In the lab, CuScO2 (R-3m) shows an optical gap of 3.88 eV (3-layer polytype, powder, UV-vis absorption spectra).
Task: estimate the HSE06 result for delafossite CuScO₂ (R-3m) (remark: doubtful: the cell isn't fully relaxed).
Answer: calculated E_gap 0.0 eV

Q: What does MACE-MPA-0 (machine-learned potential) give for CsVS3 (P-1) (remark: doubtful: it relaxed to a cell whose proportions differ from the given one's by over 8%)?
A: The B0 is 22 GPa.

Task: estimate the r²SCAN result for MoRh₅Pt₆ (Immm).
Answer: formation energy per atom -0.1 eV atom⁻¹

Q: What does r2SCAN+rVV10 give for AuSiTe (C2/m)?
A: The intraband plasma frequency is 5.24 eV, the r.m.s. Fermi speed is 9.31 ×10⁵ m/s, the ρλ is 17.6 ×10⁻¹⁶ Ω m², the minimum plasma energy ħω_p is 2.01 eV, the plasma frequency along the direction where it is highest is 8.17 eV and the best-axis ρλ is 7.77 ×10⁻¹⁶ Ω m².

Q: What does HSE06+SOC give for the junction between Ga₀.₈₇₅Al₀.₁₂₅N and Al₀.₉₃₇₅In₀.₀₆₂₅N, coherently strained to (0001)-oriented AlN (remark: this method failed a lab check: barrier for holes)?
A: The ΔEv (Ga0.875Al0.125N relative to Al0.9375In0.0625N) is 0.579 eV.

When CsHoZnTe3 (Cmcm) is measured, the band gap is 2.12 eV (approximate value).
Q: What does BEEF-vdW give for CsHoZnTe₃ (Cmcm) (remark: 4f levels left out)?
A: The calculated E_gap is 1.5 eV.

Task: estimate the r²SCAN result for Mg3Se2S (Immm).
Answer: square root of the a-axis mean-square displacement of Mg at 298 K 0.103 angstrom, rms vibrational amplitude of Mg in the b direction at 298 K 0.105 angstrom, r.m.s. amplitude of thermal vibration of Mg along the c-axis at T = 298 K 0.102 angstrom, square root of the a-axis mean-square displacement of Se at 298 K 0.085 angstrom, rms vibrational amplitude of Se in the b direction at 298 K 0.082 angstrom and r.m.s. amplitude of thermal vibration of Se along the c-axis at T = 298 K 0.085 angstrom

Q: What does r²SCAN give for C substituting for O adjacent to Ca substituting for Zr in monoclinic ZrO₂ (remark: the host may rearrange around C_O–Ca_Zr(+2); the host may rearrange around C_O–Ca_Zr(+1))?
A: The ε(+/2+) − Ev is 2.38 eV.